zinc-blende GaSb (F-43m): calculated and measured properties

TO phonon: calculated: optB86b-vdW 214 cm⁻¹; PBEsol, harmonic, on the crystal relaxed again in that 220 cm⁻¹; hybrid DFT (HSE06) 226 cm⁻¹; PBE0 228 cm⁻¹; vdW-DF3-opt2 213 cm⁻¹; HSE06+D3 238 cm⁻¹; DFT-PBEsol 220 cm⁻¹; PET-OMat, harmonic, on a structure that the potential relaxed and DFT didn't 212 cm⁻¹; BLYP 193 cm⁻¹; DFT-PBE 210 cm⁻¹; revPBE+D3 227 cm⁻¹; DFT (LDA) 225 cm⁻¹; DFT (r2SCAN) 223 cm⁻¹; MS2 224 cm⁻¹ | expt.: 227 cm⁻¹ (zincblende, 298 K); 226 cm⁻¹ (infrared reflection band edges)
Entropy at 300 K: calculated: PET-OMAD-S (machine-learned potential) 78.62 J/(K mol GaSb); DFT-PBEsol 77.32 J/(K mol GaSb); DFT (r2SCAN) 75.4 J/(K mol GaSb) | expt.: 76.1 J/(mol K) (standard entropy, 298 K)
Grüneisen parameter at 300 K: calculated: r2SCAN+rVV10, quasi-harmonic to first order 0.76; DFT-PBEsol 0.727; PET-OMAD-S (machine-learned potential) 0.694; DFT (r2SCAN) 0.803; r2SCAN+rVV10 0.76 | expt.: 0.75 (high-temperature value, thermal expansion)
Pressure slope of the gap: calculated: r2SCAN+rVV10 136 meV/GPa | expt.: 145 meV/GPa (direct); 148 meV/GPa (zincblende, direct gap, linear coefficient)
Lattice thermal conductivity at 300 K: calculated: DFT (r2SCAN) 38.06 W/(m K); Boltzmann equation in the hybrid HSE06, by the Boltzmann equation in HSE06 39.16 W/(m K); PET-OMat-S (machine-learned potential) 24.62 W/(m K); PET-OMAD-S (machine-learned potential) 28.18 W/(m K); PET-OMat-S+D3(BJ) (machine-learned potential) 26.36 W/(m K); PET-OMAD-S+D3(BJ) (machine-learned potential) 27.87 W/(m K); r2SCAN+rVV10 38 W/(m K); Boltzmann equation in r2SCAN 37.89 W/(m K); DFT-PBEsol 32.01 W/(m K); Boltzmann equation in the hybrid HSE06 39.5 W/(m K); Boltzmann equation in r2SCAN+rVV10 37.86 W/(m K) | expt.: 0.33 W/(cm K), or 33 W/(m K) (thermal conductivity, zincblende); 0.35 W/(cm K), or 35 W/(m K) (thermal conductivity, zincblende, 300 K); 40 W/(m K) (thermal conductivity, 300 K); 36 W/(m K) (thermal conductivity, 300 K, handbook value)
Band gap: calculated: DFT-PBE 0.00 eV; B3LYP 0.97 eV; LMBJ 0.78 eV; r2SCANh, on the r2SCAN+rVV10 structure 0.95 eV; N12-SX 0.80 eV; M06-SX 1.05 eV; PBE0 1.37 eV; GW (G0W0@r2SCAN) 0.92 eV; GLLB-SC 0.34 eV; GLLB-SC, on the r2SCAN+rVV10 structure 0.37 eV; vdW-DF2 0.00 eV; r2SCANh 0.99 eV; hybrid DFT (HSE06) 0.76 eV; PBEsol0 0.83 eV | expt.: 0.75 eV (zincblende, 300 K, direct); 0.7 eV (zincblende, 300 K); 0.67 eV (zincblende, 300 K); 0.72 eV (cubic, 300 K)